Simulation summary

crystal	symmetry	case	theory	remark	result	measured
Sr2AlO4	I4/mmm	-	HSE06	-	max. abs. magnetic moment per O atom (within atomic spheres) 0.24 μ_B	-
SrCoTaO5	C2/c	-	r²SCAN+U	-	critical temperature for antiferromagnetic order 48 K; magnetic transition temperature from mean-field theory (MFT) 71 K; Weiss temperature θ<sub>W</sub> -79 K; energy width of the spin-wave spectrum 9.2 meV; maximum magnon propagation speed 5.0 km/s; lowest magnon velocity 2.3 km/s	-
TiIrSbO<sub>6</sub>	No. 102	temperature: 300	r²SCAN	-	κ<sub>ph</sub> ∥ c (300 K, BTE, r2SCAN) 17.32 W/m-K	-
LuMo<sub>2</sub>O<sub>7</sub>F	No. 13	-	r²SCAN	-	O 2p PDOS per atom integrated over occupied states 4.7; centre of gravity of the occupied O 2p states with respect to the top of the valence band -2.19 eV; F 2p PDOS per atom integrated over occupied states 5.6; centre of gravity of the occupied F 2p states with respect to the top of the valence band -3.18 eV	-
film of TiSi<sub>2</sub> on Ga<sub>2</sub>AsP (001)	-	-	r²SCAN with HSE06 band edges	this method failed a lab check: a barrier's change between two contacts on one III–V crystal; this method failed a lab check: a barrier's change between two nitrides or other such compounds on Si or Ge	n-type SBH 0.975 eV; p-type SBH 0.832 eV	-
CaRhPdSi	No. 63	-	r²SCAN	-	incompressibility 116 GPa	-
Hf<sub>2</sub>S	No. 194	-	r²SCAN	-	incompressibility 140 GPa	-
Cu<sub>5</sub>FeO<sub>8</sub>	No. 216	-	r²SCAN+U+rVV10	-	theoretical smallest direct gap 0.47 eV	-
CoB	No. 194	-	PBEsol+DMFT	-	maximum PM-phase persistent d-shell moment 0.021 μ_B; maximum equal-time d-shell moment 1.399 μ_B; mass enhancement m*/m 1.222	-
KSbBr<sub>4</sub>	No. 15	-	r²SCAN+rVV10	-	principal component of the electric field gradient at the potassium site 0.86 ×10²¹ V/m²; EFG asymmetry (K) 0.95; unsigned quadrupole coupling constant (QCC) of K 1.25 MHz; K NQR frequency ν<sub>NQR</sub> (highest line) 0.711 MHz; principal component of the electric field gradient at the antimony site -1.84 ×10²¹ V/m²; EFG asymmetry (Sb) 0.99	-
ScCu<sub>3</sub>Ga<sub>2</sub>	No. 194	-	r²SCAN	-	Ga 4p PDOS per atom integrated over occupied states 2.6; occupied Ga 4p band center relative to the Fermi level -3.51 eV	-
HgGeSb<sub>2</sub>	No. 122	Si incorporated on the Ge sublattice, 1/10 substitution	r²SCAN+D3(BJ)-ATM	-	ΔE<sub>sub</sub> 0.14 eV	-
AlAsO4	Cmcm	-	GGA-PBEsol	-	effective mass of electrons 0.39 m_e	-
o-SiP	-	-	r²SCANh	-	theoretical bandgap energy 2.17 eV	band gap 1.71 eV
P63mc CdS(10-10) on P4/nmm ThOS(001)	-	-	r²SCAN+rVV10	-	ideal work of separation 0.527 J m-2; shortest nearest-neighbor distance across the interface 2.67 Å; interface dipole potential 0.184 eV	-
Fe2TiO4	Imma	-	BLYP	in the model cell's axes, which needn't be the real crystal's	elastic tensor component C<sub>11</sub> 199 GPa; elastic tensor component C<sub>12</sub> 100 GPa; elastic tensor component C<sub>13</sub> 117 GPa; elastic tensor component C<sub>33</sub> 199 GPa; elastic tensor component C<sub>44</sub> 47.2 GPa; elastic tensor component C<sub>66</sub> 29.3 GPa	-
AgAs2CuNa4	C2/m, No. 12	-	r²SCAN	-	46 component of the elastic stiffness tensor in Voigt notation -0.3 GPa	-
a-Si<sub>0.47</sub>Zn<sub>0.36</sub>Al<sub>0.17</sub>O<sub>x</sub>	-	-	r²SCAN with HSE06's shift	a learned potential made the glass	theoretical E<sub>g</sub> (Tauc) 4.614 eV; refractive index (633 nm) 1.615	-
Cd<sub>6</sub>SSe<sub>4</sub>Te	No. 156	-	MACE-MPA-0 (machine-learned potential)	-	Hill shear modulus 13.43 GPa; polycrystalline Young's modulus (Hill) 36.16 GPa; elastic tensor component C<sub>11</sub> 57.61 GPa; elastic tensor component C<sub>12</sub> 32.82 GPa; elastic tensor component C<sub>13</sub> 26.13 GPa; elastic tensor component C<sub>33</sub> 68.52 GPa	-
TlCmTe2	R-3m	-	r²SCAN+rVV10	-	m<sub>e</sub>* in the ab plane 0.50 m_e; electron m* (∥ c) 2.6 m_e	-
wurtzite-stannite Cu<sub>2</sub>CdSiS<sub>4</sub>	-	Li incorporated on the Cd sublattice	HSE06	-	(0/1−) CTL above the VBM 0.13 eV; (0/1−) CTL below the CBM 2.20 eV	-
a-ZrSiHfO<sub>x</sub> (Zr:Si:Hf = 49:35:16)	-	-	r²SCAN+rVV10	a learned potential made the glass	Cahill-Pohl lower limit to the thermal conductivity at 300 K 0.99 W/m-K; Cahill–Pohl κ<sub>min</sub> in the high-temperature limit 1.1 W/m-K; longitudinal acoustic velocity 5.23 km/s; shear-wave velocity V<sub>S</sub> 2.86 km/s	-
CuAgHgSiSeTe<sub>3</sub>	No. 1	-	PET-OMAD-S (machine-learned potential)	without LO-TO splitting	highest Γ-point phonon frequency 365 cm⁻¹	-
Co<sub>5</sub>NiIr<sub>6</sub>	No. 71	193Ir Mössbauer resonance	r²SCAN	-	average isomer shift relative to Ir metal 0.58 mm/s	-